## Pd16B3 (space group #15)
r2SCAN meta-GGA results
avg. Bader charge (Pd): -0.09 e
avg. Bader charge (B): 0.46 e

## AuCu3-type YPd3
r2SCAN meta-GGA results
heat of formation: -0.88 eV per atom
expt.: formation enthalpy -316 kJ/mol, or -0.8188 eV/atom (direct synthesis calorimetry)